Calculated properties

| Formula | Symmetry | System | Functional | Remark | Result | lab value |
|---|---|---|---|---|---|---|
| C₈H₁₆N₂O₈S₂ | P1̄, no. 2 | - | r2SCAN+rVV10 | - | ΔHf -0.61 eV atom⁻¹ | - |
| SmSI(0001) with a Pt(111) overlayer | - | - | r2SCAN+rVV10 with HSE06 band edges | this method failed a lab check: a barrier's change between two metals on one substrate; 4f levels left out | n-type barrier height 1.12 eV; p-type barrier height 2.06 eV | - |
| ordered CdSn₀.₅Ge₀.₅P₂ | I4̄, no. 82 | electrons | HSE06+SOC | - | thermoelectric power at 300 K and a carrier density of 1e+18 cm⁻³ -208 uV/K; thermoelectric power at 300 K and a carrier density of 1e+19 cm⁻³ -69 uV/K; thermoelectric power at 300 K and a carrier density of 1e+20 cm⁻³ -32 uV/K | - |
| ordered SnAs₀.₂P₀.₈ | Immm, no. 71 | - | r2SCAN | - | average interband dielectric loss factor ε″ over the 800–2500 nm band 1.7 | - |
| CuCo₃ | R3̄m, no. 166 | - | AM05 | - | electronic density of states near the Fermi level (within about 0.2 eV) 1.033 states/eV per atom; average vF 2.933 10⁵ m/s; spin polarization near the Fermi level -67.25 %; largest single-site spin moment (m_max) 1.632 μB | - |
| Nb₂AcTlO₇ | P4/mmm, no. 123 | - | r2SCAN shifted to the HSE06 gap | - | refractive index extrapolated to infinite wavelength 2.12; electronic part of the relative permittivity (εel) 4.50; refractive index at a wavelength of 589 nm 2.18; Δn (long-wavelength limit) 0.049; double refraction for 589 nm light 0.046; νd 28 | - |
| ordered Hf₀.₅Zr₀.₅O₂ | Pc, no. 7 | defect pair of Sr substituting for Hf and Mg substituting for Hf (Sr_Hf–Mg_Hf), ordered alloy phase | HSE06 | the host may rearrange around Mg_Hf–Sr_Hf(-2) | transition level (0/2−) above Ev 1.13 eV; transition level (0/2−) below Ec 4.46 eV; transition level (2−/4−) above Ev 2.01 eV; transition level (2−/4−) below Ec 3.58 eV | - |
| SnNi₁₂Hf₃ | P4/mmm, no. 123 | - | r2SCAN | - | real relative permittivity (n² − k²) at 633 nm 0.18; imaginary part of the relative permittivity at 633 nm 34 | - |
| AlGa₂BN₄ | P4̄2m, no. 111 | - | LDA | without LO-TO splitting | highest Γ-point phonon frequency 775 cm⁻¹ | - |
| LiBaBS3 | P21/c | - | r2SCAN shifted to the HSE06 gap | - | absorption threshold for vertical transitions at α = 1 μm⁻¹ 3.83 eV; calculated E_onset − Eg 0.74 eV; absorption threshold for vertical transitions at α = 10 μm⁻¹ 4.26 eV; absorption coefficient at 589 nm from direct transitions 0.00 per μm; maximum theoretical PV efficiency for a 0.5-micrometer-thick absorber (direct absorption only) 0.7 % | - |
| CdI2-type VBr₂ | - | sheet, 4L | rVV10 | not the ground state | conduction band minimum below the vacuum level 3.53 eV | - |
| IrOsCsP₂ | I4̄m2, no. 119 | 189Os Mössbauer spectrum | r2SCAN | - | Os isomer shift relative to a ¹⁸⁹Ir source 0.42 mm/s | - |
| Pt₃Si(110) on a hexagonal GaN(101̄0) substrate | - | - | r2SCAN+rVV10 | - | shortest interfacial contact distance 1.78 Å; interfacial dipole shift 0.590 eV | - |
| Gd₃O₄Br | Cmcm, no. 63 | - | r2SCAN | - | magnetic moment 0.00 μB/atom | - |
| Cu₂Pt₅Pd | I4/mmm, no. 139 | - | HSE06 | - | calculated band gap Eg 0.00 eV | - |
| Rh₃Sr₂Sb₂ | C2/m, no. 12 | - | r2SCAN | - | mean Bader charge on strontium atoms 1.36 e; mean Bader charge on rhodium atoms -0.76 e; mean Bader charge on antimony atoms -0.23 e | - |
| Ni₃Zr₃Sb₄ | I4̄3d, no. 220 | - | r2SCAN+SOC | The undoped crystal's own electrons and holes change the coefficient by 10 μV/K or more up to 10¹⁹ per cm³ at 600 K and up to 10²⁰ at 900 K, and the second set's often at heavier doping and lower temperature too. Those values, of which some even have their sign reversed, hang on the gap, and on giving electrons and holes the same relaxation time. HSE06 gives these bands a gap of 0.55 eV | thermopower S (undoped, T = 300 K) -381 uV/K; thermopower S (undoped, T = 600 K) -226 uV/K; thermopower S (undoped, T = 900 K) -164 uV/K | - |
| Ag3Cr3TiS8 | Cm | - | r2SCAN | - | average QTAIM atomic volume of Ag 21.8 Å3; average QTAIM atomic volume of Cr 9.5 Å3; average QTAIM atomic volume of Ti 8.8 Å3; average QTAIM atomic volume of S 23.0 Å3 | - |
| CuCeSe₂ | P2₁/c, no. 14 | - | r2SCAN | - | shear modulus of elasticity 33.8 GPa; modulus of elasticity in tension 86 GPa | - |
| MoW₄Nb₃ | I4/mmm, no. 139 | 50% unlike-species pairs, I4/mmm ordering | r2SCAN | - | V/N 16.5 A^3/atom | - |
| Bi₃SbS₆ | P2₁/m, no. 11 | - | r2SCAN+D4 | - | V/N 25.1 A^3/atom | - |
| Tm₂LaTl₃Te₆ | C2/m, no. 12 | - | r2SCAN+rVV10 | - | effective hole mass along a direction tilted 2° from the normal to the a–b plane 0.18 m₀; effective mass of holes in the plane normal to that direction 0.30 m₀ | - |
| Bi₂BeK₃Cs | R3m, no. 160 | - | HSE06 | - | calculated band gap Eg 1.09 eV | - |
| FeY₂S₄ | Pbam, no. 55 | - | r2SCAN+rVV10 | - | maximum local magnetic moment 3.38 μB; net magnetization 0.00 T; magnetic energy difference ΔE = E_other − EFM (lowest-energy other order) -15 meV per magnetic atom | - |
| baddeleyite (ZrO₂) | - | - | LDA | - | V/N 11.3 A^3/atom | volume 11.73 Å³/atom (298 K, diffraction) |
| RhNiCa₂Ge₄ | Amm2, no. 38 | - | r2SCAN | - | absorption cross section per unit volume of a small sphere in water from 400 to 700 nm 18 μm²/μm³; absorption cross section per unit volume of a small sphere in water from 700 to 1350 nm 8.1 μm²/μm³ | - |
| ThAg₂K₂Te₄ | C2/m, no. 12 | - | r2SCAN+rVV10 shifted to the HSE06 gap | - | calculated E_onset − Eg 0.84 eV; absorption threshold for vertical transitions at α = 10 μm⁻¹ 2.67 eV; absorption coefficient at 589 nm from direct transitions 1.7 per μm; maximum theoretical PV efficiency for a 0.5-micrometer-thick absorber (direct absorption only) 13.1 % | - |
| K2MnV2O7 | P-421m | - | r2SCAN+U | - | hydrostatic pressure coefficient of the energy gap -53.4 meV/GPa; calculated ∂Eg/∂(ln V) 1.96 eV; calculated direct band gap deformation potential ∂Eg,dir/∂ln V 1.89 eV; relative change in magnetic moment per unit volumetric strain, (dM/M)/(dV/V) 0.04; B 36.7 GPa | - |
| MgLa2HfO6 | R3 | - | r2SCAN | doubtful | lowest optical phonon frequency at Γ (imaginary shown as negative) -42.90 cm⁻¹; ⟨ε∞⟩ 4.388; static refractive index n(0) averaged over directions 2.095; signed birefringence (nε − nω) -0.095 | - |
| BeMgSe₂ | Cm, no. 8 | - | r2SCAN | - | aggregate shear-wave velocity VS 2.819 km s⁻¹; Debye temperature ΘD from the average sound velocity 337.8 K | - |
| Au₂CaGeS₂Se₂ | C2, no. 5 | - | r2SCAN | - | lowest optical phonon frequency at Γ (imaginary shown as negative) 31.22 cm⁻¹; ⟨ε∞⟩ 6.189; static refractive index n(0) averaged over directions 2.488 | - |
| PtZn₂O₄ | P4₃22, no. 95 | holes | r2SCAN+SOC | The holes are so heavy that they may hop rather than move in bands, which the calculation assumes | thermoelectric power at 300 K and a carrier density of 1e+18 cm⁻³ 677 uV/K; thermoelectric power at 300 K and a carrier density of 1e+19 cm⁻³ 479 uV/K; thermoelectric power at 300 K and a carrier density of 1e+20 cm⁻³ 285 uV/K; thermoelectric power at 300 K and a carrier density of 1e+21 cm⁻³ 118 uV/K | - |